HSE predicts that YInO₃ in Pnma, no. 62 (ε_biax = +0.8% in the (010) plane) has a calculated band gap of 4.2 eV. Experiment gives unstrained YInO3 (P63cm) a band gap of 3.8 eV (powder, diffuse reflectance edge).
r²SCAN predicts that ScNi4Ga in F-43m has an elastic constant (C11) of 233 GPa, an elastic constant (C12) of 140 GPa and an elastic constant (C44) of 74.7 GPa.